1. Tl₃Hg₈Sr₃Te₂ (R3̄m, rhombohedral): r2SCAN+rVV10 formation energy -0.60 eV per atom
2. SnTe (R-3m): vdW-DF-cx formation energy -0.21 eV per atom; vs experimental value: SnTe (Fm-3m): formation enthalpy = -60.6 kJ/mol (at 298 K, by mass spectrometry of the vapour)
3. InAuBr₄ (C2/c, monoclinic): PBE formation energy -0.59 eV per atom
4. GaScPAs (R3m, rhombohedral): PET-OMAD-S (machine-learned potential) formation energy -0.57 eV per atom
5. PtCs₂Cl₂F₄ (I4/mmm, tetragonal): r2SCAN+rVV10 formation energy -2.14 eV per atom
6. ZrSi (Fm3̄m, cubic): r2SCAN formation energy -0.75 eV per atom; vs experimental value: ZrSi (phase not stated): formation enthalpy = -35.4 kcal/mol (298 K)
7. Mn3O8 (P-3): r2SCAN+U formation energy -1.13 eV per atom
8. Rb₆TeSe₂ (Immm, orthorhombic): PET-OMAD-S (machine-learned potential) formation energy -1.03 eV per atom
9. RuRhO₄ (P2₁/c, monoclinic): r2SCAN formation energy -1.10 eV per atom
10. Al₂RhMo (P4/mmm, tetragonal): MACE-MPA-0 (machine-learned potential) formation energy -0.51 eV per atom
11. Sr2Ac2Fe4O11 (P4/mmm): r2SCAN formation energy -2.56 eV per atom
12. γ-CuTi-type AgZr: r2SCAN formation energy -0.12 eV per atom
13. Gd2AsF3 (P-3m1): r2SCAN formation energy -3.39 eV per atom
14. VCoO₄ (Imma, orthorhombic), without spin polarization: r2SCAN+U formation energy -1.75 eV per atom
15. TaBiSr₂O₆ (I4/m, tetragonal): MACE-MPA-0 (machine-learned potential) formation energy -2.68 eV per atom
16. ReK₃N₃ (Cmcm, orthorhombic): r2SCAN formation energy -0.38 eV per atom
17. YN₃H₆ (R3c, rhombohedral): r2SCAN formation energy -0.66 eV per atom
18. Rb3YV2O8 (P-3m1): r2SCAN formation energy -2.80 eV per atom
19. ThBa₂N₂ (P3̄m1, trigonal): vdW-DF-cx formation energy -1.07 eV per atom
20. AlMgKP₂ (C2/m, monoclinic): LAK formation energy -0.77 eV per atom
21. ordered Sr₀.₅Ca₁.₅Pb (Pn3̄m, cubic): r2SCAN formation energy -0.68 eV per atom
22. NiMoAs (Pnma, orthorhombic): r2SCAN formation energy -0.17 eV per atom
23. Tl2BiSbO4 (C2): r2SCAN+rVV10 formation energy -1.15 eV per atom
24. Tl₅Se₂Br (I4/mcm, tetragonal): r2SCAN+rVV10 formation energy -0.57 eV per atom; vs experimental value: formation enthalpy = -384.3 kJ/mol (298 K, EMF)